Simulation summary

revTPSS predicts that spinel zinc thiochromite (Fd-3m) has a local spin moment on Cr of 2.62 μ_B.
rVV10 predicts that L12 CrPt3 (Pm-3m) has a local spin moment on Cr of 2.72 μ_B and a local spin moment on Pt of 0.04 μ_B. Experiment gives it an ordered moment of 2.88 μB (for Cr, polarized neutron diffraction) and an ordered moment of 0.27 μB (Cu3Au (L1_2) type, for Pt, 298 K, antiparallel to Cr moment, neutron diffraction).
OFR2 predicts that CrF2 (P21/c) has a local spin moment on Cr of 3.00 μ_B. In experiments on it, the ordered moment is 3.96 μB (distorted rutile, for Cr).
LDA gives orthorhombic heptachromium tricarbide (Pnma) a local spin moment on Cr of 0.00 μ_B.